First-principles data

Calculations on neutral Ag_Ga in Ag2InGaTe4 (silver indium gallium telluride) (space group I-42m, #121) (32-atom supercell) with hybrid DFT (HSE06) yield a computed maximum gap around the Fermi energy of 0.484 eV and a computed occupied-unoccupied gap of 0.000 eV. Measurements on AgGa0.5In0.5Te2 (alloy, I-42d) find a band gap of 1.12 eV (film, 295 K, optical absorption edge).
Calculations on Se_O (site 2 of 3) in ordered Hg0.25Zn0.75O (space group Pmn21, #31) (1 in every 16 substituted) with hybrid DFT (HSE06) (remark: doubtful) yield a computed maximum gap around the Fermi energy of 1.087 eV.
With HISS, we obtain for wurtzstannite CdCu2GeS4 a computed maximum gap around the Fermi energy of 2.217 eV and a computed occupied-unoccupied gap of 2.217 eV. When CdCu2GeS4 (Pmn21) is measured, the band gap is 2.05 eV (orthorhombic).
With hybrid DFT (HSE06), we obtain for Cd_Y in 3R delafossite CuO2Y (1 in every 7 substituted) a computed maximum gap around the Fermi energy of 3.052 eV, a computed occupied-unoccupied gap of 0.000 eV, a net magnetic moment of the simulation cell (spin only) of 1 Bohr magnetons and a max. atomic spin moment m_s of 0.183 Bohr magnetons. In experiments on undoped CuO2Y (phase not stated), the optical gap is 3.5 eV.